Computed values

Within DFT-HSE06, Ba3Cu2ScInO5Te2 (Cmmm) is found to have a magnetic moment per atom of 0.0 Bohr magnetons per atom.

the cesium gold telluride CsAuTe (Pmma, #51) was studied in DFT-r2SCAN, where its magnetic moment per atom equals 0.0 Bohr magnetons per atom.

Within r2SCAN+rVV10, C8H20Cl4MoO2 (P21/c) is found to have a magnetic moment per atom of 0.1 Bohr magnetons per atom.

the strontium iron carbide SrFe2C2 (I4/mmm, #139) was studied in DFT-r2SCAN, where its magnetic moment per atom equals 0.0 Bohr magnetons per atom.

the hafnium indium phosphide Hf3In2P2 (R-3m, #166) was studied in DFT-r2SCAN, where its magnetic moment per atom equals 0.0 Bohr magnetons per atom.

Within LDA+SOC, Ga2CrTeO8 (Cmmm, #65) (+1.2% (001) biaxial strain) is found to have a magnetic moment per atom of 0.2 Bohr magnetons per atom.

Within DFT-r2SCAN, Y3Co2B2N3 (I4/mmm, #139) is found to have a magnetic moment per atom of 0.0 Bohr magnetons per atom.

rock-salt scandium antimonide was studied in DFT-r2SCAN, where its magnetic moment per atom equals 0.0 Bohr magnetons per atom.

Within DFT-r2SCAN, the sodium zirconium vanadium sulfide Na3ZrV2S6 (C2/m, #12) is found to have a magnetic moment per atom of 0.0 Bohr magnetons per atom.

the thallium magnesium uranium telluride Tl2MgUTe4 (P2/m, #10) was studied in r2SCAN+rVV10, where its magnetic moment per atom equals 0.0 Bohr magnetons per atom.

the cerium platinum boride CePt4B (P6/mmm, #191) was studied in DFT-r2SCAN, where its magnetic moment per atom equals 0.2 Bohr magnetons per atom.

Within DFT-r2SCAN, Sc12Co6Bi intermetallic (Im-3, #204) is found to have a magnetic moment per atom of 0.0 Bohr magnetons per atom.

Within r2SCANh, TiO2 (I-42d) is found to have a magnetic moment per atom of 0.0 Bohr magnetons per atom.

Within DFT-r2SCAN, Na3Mn2SbS6 (C2/m, #12) is found to have a magnetic moment per atom of 0.0 Bohr magnetons per atom.

Within AM05, MnNi5 (Cmmm) is found to have a magnetic moment per atom of 1.0 Bohr magnetons per atom.

Within DFT-r2SCAN, the sodium manganese indium selenide Na3Mn2InSe6 (C2/m, #12) is found to have a magnetic moment per atom of 0.7 Bohr magnetons per atom.

MnFe4Pt3Pd4 (Pmmm) was studied in DFT-PBEsol (remark: not the ground state), where its magnetic moment per atom equals 1.5 Bohr magnetons per atom.

the scandium telluride Sc5Te3 (P6_3/mcm, #193) was studied in DFT-r2SCAN, where its magnetic moment per atom equals 0.0 Bohr magnetons per atom.

the europium rhodium arsenide EuRh2As2 (I4/mmm, #139) was studied in DFT-r2SCAN, where its magnetic moment per atom equals 0.0 Bohr magnetons per atom.

BiFeSbO6 (P312, #149) was studied in r2SCAN+U, where its magnetic moment per atom equals 0.5 Bohr magnetons per atom.

Within DFT-r2SCAN, strontium pyroniobate (Cmc2_1, #36) is found to have a magnetic moment per atom of 0.0 Bohr magnetons per atom.

Within r2SCAN+U+rVV10, Mn2O3(SeO4) (P-3, #147) (remark: the magnetic order is undecided) is found to have a magnetic moment per atom of 0.6 Bohr magnetons per atom.

Mn2SiGe (P21) was studied in DFT-HSE06, where its magnetic moment per atom equals 1.8 Bohr magnetons per atom. When MnSi0.5Ge0.5 (alloy, B20 cubic chiral, P213) is measured, the saturation moment per atom is 0.5 μB (high-field magnetization).

Within r2SCAN+U, FeCr2Ti3(PO4)6 (P1, #1) is found to have a magnetic moment per atom of 0.3 Bohr magnetons per atom.